First-principles data

SrYCuS3 (Pnma, No. 62) by r²SCAN, harmonic, at constant volume => harmonic heat capacity CV at 298 K (r2SCAN) 139.2 J/(mol K)
Ag2AuZn (I4/mmm, No. 139) by DFT-r2SCAN => energy above the convex hull 11 meV per atom, energy of cohesion 2.77 eV/atom, density of states at the Fermi level 0.28 per eV per atom, bare Sommerfeld coefficient 2.60 mJ/(mol K²), crystallographic density Dx 12.06 g/cm3, formation energy E_f calculated with spin–orbit coupling (SOC) -0.119 eV/atom
Ba3PtGa3 (C2/m, No. 12) by DFT-r2SCAN => energy above the convex hull 77 meV per atom, energy of cohesion 3.50 eV/atom, density of states at the Fermi level 0.46 per eV per atom, bare Sommerfeld coefficient 7.49 mJ/(mol K²), crystallographic density Dx 6.25 g/cm3, formation energy E_f calculated with spin–orbit coupling (SOC) -0.590 eV/atom
t-hafnium dioxide (HfO2) by DFT-PBEsol => average linear thermal expansion coefficient at 300 K 10.21 ppm/K, linear thermal expansion coefficient perpendicular to the c axis at 300 K 8.667 ppm/K, CTE ∥ c at 300 K 13.31 ppm/K, Grüneisen parameter at 300 K 2.114, isobaric heat capacity Cp at T = 300 K 57.90 J/(mol K); vs expt.: HfO2 (P21/c): heat capacity = 60.3 J/(mol K) (298.15 K, evaluated compilation); HfO2 (monoclinic, P21/c): linear thermal expansion coefficient = 5.85 10⁻⁶/K (298 to 1273 K); HfO2 (phase not stated): linear thermal expansion coefficient = 6.5 10⁻⁶/K (technical insulator ceramic), linear thermal expansion coefficient = 5.85 10⁻⁶/K
L12 FePt3 (Pm-3m, No. 221) by DFT-r2SCAN => CV,m at 50 K 36.4 J/(mol K), CV,m at 100 K 72.8 J/(mol K), CV,m at 200 K 91.6 J/(mol K), CV,m at 298 K 96.0 J/(mol K), CV,m at 600 K 98.8 J/(mol K), CV,m at 1000 K 99.6 J/(mol K)
CaPd2Si2 (I4/mmm, No. 139) by DFT-r2SCAN => CV,m at 50 K 29.5 J/(mol K), CV,m at 100 K 69.5 J/(mol K), CV,m at 200 K 104.0 J/(mol K), CV,m at 298 K 114.5 J/(mol K), CV,m at 600 K 122.0 J/(mol K), CV,m at 1000 K 123.5 J/(mol K)
ZrTa2N (P4/nmm, No. 129) by DFT-r2SCAN => entropy of lattice vibrations at 50 K 10.0 J/(mol K), entropy of lattice vibrations at 100 K 36.4 J/(mol K), entropy of lattice vibrations at 200 K 82.0 J/(mol K), entropy of lattice vibrations at 298 K 115.2 J/(mol K), entropy of lattice vibrations at 600 K 180.0 J/(mol K), entropy of lattice vibrations at 1000 K 229.6 J/(mol K)
Ti4IrC2 (Cmcm, No. 63) by DFT-r2SCAN => energy above the convex hull 68 meV per atom, energy of cohesion 6.73 eV/atom, density of states at the Fermi level 0.35 per eV per atom, bare Sommerfeld coefficient 5.81 mJ/(mol K²), crystallographic density Dx 7.49 g/cm3, formation energy E_f calculated with spin–orbit coupling (SOC) -0.861 eV/atom
Y3Ag4Sn4 (Immm, No. 71) by DFT-r2SCAN => energy above the convex hull 2 meV per atom, energy of cohesion 3.90 eV/atom, density of states at the Fermi level 0.21 per eV per atom, bare Sommerfeld coefficient 5.4 mJ/(mol K²), crystallographic density Dx 7.63 g/cm3, formation energy E_f calculated with spin–orbit coupling (SOC) -0.545 eV/atom
Ca4Ag5Zn2 (P2/m, No. 10) by DFT-r2SCAN => energy above the convex hull 51 meV per atom, energy of cohesion 2.58 eV/atom, density of states at the Fermi level 0.46 per eV per atom, bare Sommerfeld coefficient 11.9 mJ/(mol K²), crystallographic density Dx 5.33 g/cm3
Ti2PbC MAX phase by r²SCAN, harmonic => upper-to-lower edge frequency ratio of the lowest phonon band gap (r2SCAN, 1 if no gap) 1.56, r2SCAN zero-point vibrational energy 53.2 meV per atom, phonon entropy at 298 K calculated with r2SCAN 100.0 J/(mol K)
Mn5Pd6Sb (P2/m, No. 10) by DFT-r2SCAN => energy above the convex hull 43 meV per atom, energy of cohesion 4.09 eV/atom, density of states at the Fermi level 0.36 per eV per atom, bare Sommerfeld coefficient 10.3 mJ/(mol K²), crystallographic density Dx 9.30 g/cm3, formation energy E_f calculated with spin–orbit coupling (SOC) -0.478 eV/atom
RhPtZn (Cm, No. 8) by DFT-r2SCAN => energy above the convex hull 78 meV per atom, energy of cohesion 4.54 eV/atom, density of states at the Fermi level 0.52 per eV per atom, bare Sommerfeld coefficient 3.69 mJ/(mol K²), crystallographic density Dx 14.21 g/cm3, formation energy E_f calculated with spin–orbit coupling (SOC) -0.333 eV/atom
LaPd2Si3 (I4/mmm, No. 139) by DFT-r2SCAN => energy above the convex hull 99 meV per atom, energy of cohesion 5.07 eV/atom, density of states at the Fermi level 0.47 per eV per atom, bare Sommerfeld coefficient 6.66 mJ/(mol K²), crystallographic density Dx 6.56 g/cm3
ThPo2Br2 (C2/m, No. 12) by r²SCAN+rVV10 => CV,m at 50 K 75.5 J/(mol K), CV,m at 100 K 107.0 J/(mol K), CV,m at 200 K 119.5 J/(mol K), CV,m at 298 K 122.5 J/(mol K), CV,m at 600 K 124.0 J/(mol K), CV,m at 1000 K 124.5 J/(mol K)
Rb4OBr2 (I4/mmm, No. 139) by r²SCAN+rVV10 => entropy of lattice vibrations at 50 K 100.8 J/(mol K), entropy of lattice vibrations at 100 K 191.8 J/(mol K), entropy of lattice vibrations at 200 K 300.3 J/(mol K), entropy of lattice vibrations at 298 K 367.5 J/(mol K), entropy of lattice vibrations at 600 K 487.2 J/(mol K), entropy of lattice vibrations at 1000 K 576.1 J/(mol K)